We ran r²SCAN on Zn2Ge3O8 (210) in P4332 (top layer O, then a half layer of Zn and Ge2O3) and found that its O surface-atom displacement along the outward normal, referenced to the slab center is 0.01 Å.
When Mg4V2O9 in P-3c1 (at 600 K) is calculated with r²SCAN, the percentage ratio of third-order to harmonic forces under classical thermal sampling is 21, the percent of heat-carrying phonon scattering due to four-phonon processes is 24 and the coherence contribution to lattice thermal conductivity in percent is 43.
When ZrSeS in P3m1 is calculated with r2SCAN-L, the cell length a is 3.742 Å and the c-axis length is 6.234 Å.
We ran r²SCAN on CaLa3Sn2 in Ibam and found that its Fermi-level density of states g(EF) in the presence of SOC is 0.38 per eV per atom.
We ran r²SCAN on Tm3AsS2 in Immm and found that its formation energy is -2.1 eV per atom.
When Sc3Zr2Bi3 in P63/mcm is calculated with r²SCAN, the reflectance at 450 nm is 40 %, the reflectance at 550 nm is 43 %, the reflectance at 633 nm is 43 % and the reflectance at 650 nm is 43 %.
We ran PBEsol on ScBiO4 in Cmmm (remark: doubtful: two programs disagree under PBEsol) and found that its calculated VBM–CBM gap is 0.2 eV.
We ran r²SCAN on Sc2CuSi in P21/m and found that its largest local moment is 0.20 μ_B, its magnetization is 0.13 T, its spin polarization ratio at the Fermi energy (absolute value) is 36 % and its energy by which FM order is favored over the best competing order is 11 meV per magnetic atom.
We ran r²SCAN on ordered Ga0.5Al0.5P in Pna21 and found that its bulk modulus B0 is 89 GPa.
We ran r2SCAN+rVV10 on C2H10N2O6P2Zn2 in P21/c and found that its bulk modulus B0 is 33 GPa.
We ran HSEsol on Ir2BiSbSe2 in P21 and found that its median photon energy of the optical transitions is 3.714 eV.
We ran PBEsol on zinc-blende ZnS in F-43m (+1.6% biaxial strain in the (110) plane) (remark: without LO-TO splitting) and found that its highest phonon wavenumber at q = 0 (without LO–TO splitting) is 271 cm⁻¹. When unstrained ZnS (F-43m) is measured, the highest zone-centre phonon is 277 cm⁻¹ (Raman scattering at room temperature).
When P42/mnm SnO2(100) on P42/ncm AuI(001) is calculated with r2SCAN+rVV10, the ideal work of separation (W_sep) is 0.21 J/m^2, the shortest interatomic distance across the interface is 3.01 Å and the interfacial dipole is 0.66 eV.
We ran r2SCAN + spin-orbit coupling on valence-band holes in ZnBeS2 in P-4m2 and found that its Seebeck coefficient (1e+18 cm⁻³ doping, 900 K) is 705 μV K⁻¹, its Seebeck coefficient (1e+19 cm⁻³ doping, 900 K) is 508 μV K⁻¹, its Seebeck coefficient (1e+20 cm⁻³ doping, 900 K) is 314 μV K⁻¹ and its Seebeck coefficient (1e+21 cm⁻³ doping, 900 K) is 152 μV K⁻¹.
When MnPt5 in Cmmm is calculated with r²SCAN, the minimum Mn–Pt interatomic distance is 2.73 Å and the minimum Pt–Pt interatomic distance is 2.73 Å.
When the (103) surface of ErFe2Ge2 in I4/mmm (ending in Fe over Ge) is calculated with r²SCAN (remark: 4f moments left out), the μ_loc (topmost Fe atoms) is 2.70 μ_B.